DFT results

- Hg2Ge2AsP3 in C2, substitutional vanadium on the Ge site, optimal growth conditions for forming the defect: r2SCAN with HSE06 band edges energy of defect formation with the Fermi level at the gap centre 1.80 eV
- CsCuO in Pnma: r2SCAN+U volume 25.3 A^3/atom; vs measured: CsCuO (Ama2): volume = 25.60 Å³/atom (diffraction)
- Fe2Pd in Fd-3m: PBEsol+DMFT maximum PM-phase persistent d-shell moment 2.021 μ_B, largest unscreened (instantaneous) d-shell local moment 2.466 μ_B
- defect chalcopyrite cadmium aluminum selenide in I-4: r2SCAN+rVV10 constant-volume specific heat (Cv, 298 K) 0.331 J/g·K
- BaSn5Te7 in Cmcm, Mössbauer hyperfine parameters of 119Sn: r2SCAN+rVV10 average isomer shift relative to CaSnO3 or SnO2 3.12 mm/s
- YCo4Au3O12 in Im-3: r2SCAN+U calculated smallest direct band-gap energy Eg,dir 1.47 eV, calculated band gap with SOC 1.44 eV, calculated direct band gap with SOC 1.46 eV
- TiC (100) [Fm-3m]/NaBr (100) [Fm-3m]: r2SCAN+rVV10 shortest nearest-neighbour distance across the interface 3.08 Å, interfacial dipole shift 0.722 eV
- La3MoC3 in Cmcm: r2SCAN meta-GGA intensity reflection coefficient at 450 nm 42 %, intensity reflection coefficient at 550 nm 44 %, intensity reflection coefficient at 633 nm 42 %, intensity reflection coefficient at 650 nm 42 %
- LaLuV2O8 in I-4m2: HSE06+BSE (remark: doubtful) binding energy of the lowest zero-momentum exciton 1.125 eV, photon energy of the first optically allowed exciton resonance 3.883 eV, refractive index at 589 nm including excitonic effects 2.150
- Sc3HfZr2P6 in C2/m: N12 formation energy from the elements -1.47 eV per atom
- CaPdF4 in I4/mcm: HSE06 hybrid DFT calculated smallest direct band-gap energy Eg,dir 3.44 eV
- ScNiRuSi2 in I-4m2: r2SCAN meta-GGA bare conduction-electron plasma energy Ep 4.21 eV, minimum Drude plasma frequency over polarization directions 3.69 eV, first (lowest) plasmon energy 18.87 eV, −ε′/ε″ (633 nm) 0.32, fraction of incident sunlight absorbed by an opaque specimen 43 %, luminous transmittance of a 10 nm thick film 33 %
- Ho-211 (BaHo2CuO5): r2SCAN+U minimum copper–oxygen bond distance d_min 1.98 Å, minimum holmium–oxygen bond distance d_min 2.26 Å, minimum barium–oxygen bond distance d_min 2.61 Å
- LaMgRu2Ge2 in P4mm: r2SCAN meta-GGA Vzz at the La nucleus -7.65 ×10²¹ V/m², ηQ(La) 0.00, abs(CQ) for La 38.1 MHz, highest nuclear quadrupole resonance frequency of lanthanum 8.17 MHz, Vzz at the Mg nucleus -0.31 ×10²¹ V/m², ηQ(Mg) 0.00
- C12H8Br2GeN2 in C2/c: r2SCAN+rVV10 m*_DOS (electrons) 6.2 m₀, NC (300 K) 3.9e+20 cm⁻³, energy of the next conduction band above the lowest one 0.00 eV, hole effective mass mp* 6.2 m₀, mh* (DOS) 8.7 m₀, NV (300 K) 6.5e+20 cm⁻³
- CuSc5S8 in F-43m: r2SCAN meta-GGA mean energy of the longitudinal polar phonons 45 meV
- MoNi4 in I4/m: HSE12 density of states within about 0.2 eV of the Fermi energy 0.518 states/eV per atom
- K2NiCr2Se6 in C2/m: HSE06 hybrid DFT calculated band-gap energy 0.88 eV
- monoclinic hafnium(IV) oxide in P2_1/c, In-Nb pair (In_Hf–Nb_Hf): PBE0 association energy (energy released on pairing) for In_Hf[0] + Nb_Hf[+] → (In_Hf–Nb_Hf)[+] 0.14 eV, association energy (energy released on pairing) for In_Hf[−] + Nb_Hf[+] → (In_Hf–Nb_Hf)[0] 0.33 eV, association energy (energy released on pairing) for In_Hf[−] + Nb_Hf[0] → (In_Hf–Nb_Hf)[−] 0.08 eV, association energy (energy released on pairing) for In_Hf[−] + Nb_Hf[−] → (In_Hf–Nb_Hf)[2−] -0.22 eV
- bismuth iron oxide (BiFeO3) in R-3: r2SCAN+U largest magnetic moment from the spin density integrated over an atomic sphere 4.01 μ_B; vs measured: BiFeO3 (R3c): ordered moment = 3.75 μB (for Fe)
- YNb2Al4 in I4/mmm: r2SCAN meta-GGA crystallographic density Dx 4.90 g/cc, energy relative to competing phases 0 meV per atom, cohesive energy of the solid 4.96 eV per atom, electronic density of states at the Fermi level N(EF) 0.44 per eV per atom
- Ti2InN in P6_3/mmc: anisotropic Eliashberg theory in r2SCAN Tc (anisotropic Eliashberg, r2SCAN) 1.9 K; vs measured: superconducting temperature = 7.5 K
- C10H14CoN8O2 in C2/m: r2SCAN+rVV10 2p-projected electron count per N site in the occupied bands 3.3, barycentre of the filled part of the N 2p band referenced to the valence band edge Ev -4.64 eV, 1s-projected electron count per H site in the occupied bands 0.6, barycentre of the filled part of the H 1s band referenced to the valence band edge Ev -6.41 eV
- ZrNb2Sb in Cmcm: r2SCAN meta-GGA intensity reflection coefficient at 450 nm 51 %, intensity reflection coefficient at 550 nm 50 %, intensity reflection coefficient at 633 nm 53 %, intensity reflection coefficient at 650 nm 54 %